r2SCAN+U gives Mn4TiTc3O12 (R3c, No. 161) an average volume per atom of 11.0 Å³ per atom.

HSE predicts that ThVO4 (I41/amd) has an average volume per atom of 14.5 Å³ per atom.

mBEEF gives CsPbTlCl6 (P312, No. 149) ((11-20) plane strained biaxially by -1%) an average volume per atom of 37.5 Å³ per atom.

r²SCAN predicts that Ni2Pd7Te (C2/m, No. 12) has an average volume per atom of 14.9 Å³ per atom.

GGA-PBEsol predicts that La2Hf2O7 (C2/m, No. 12) has an average volume per atom of 17.8 Å³ per atom.

r²SCAN predicts that ZrTi2Pd (P4/mmm) has an average volume per atom of 17.7 Å³ per atom.

HSE predicts that NaLi2AsO4 (Pmn21, No. 31) has an average volume per atom of 11.5 Å³ per atom.

r2SCAN+rVV10 predicts that Ba3TiAs3 (Cmce, No. 64) has an average volume per atom of 32.8 Å³ per atom.

LDA gives HfPtZn2 (F-43m) an average volume per atom of 15.2 Å³ per atom.

r²SCAN gives Sc2HfTe4 (Cmmm, No. 65) ((001) plane strained biaxially by -1%) an average volume per atom of 27.7 Å³ per atom.

Measurements on unstrained Sn (Fd-3m) find a volume of 34.19 Å³/atom (diffraction). PET-MAD-S 1.6 (machine-learned potential) predicts that α-Sn ((001) plane strained biaxially by +4.5%) has an average volume per atom of 37.0 Å³ per atom.

GGA-PBEsol predicts that LaZrCu2Sb2 (P-3m1) has an average volume per atom of 21.1 Å³ per atom.

PET-OMAD-S (machine-learned potential) gives NaScS2 (P63/mmc) an average volume per atom of 19.9 Å³ per atom.

r2SCAN0 gives Zr2InC MAX phase an average volume per atom of 18.2 Å³ per atom.

r2SCAN+U predicts that Np3O8 (Cmmm) has an average volume per atom of 15.1 Å³ per atom.

GGA-PBEsol gives Ba2Ge6Te7Se (Cm, No. 8) an average volume per atom of 29.5 Å³ per atom.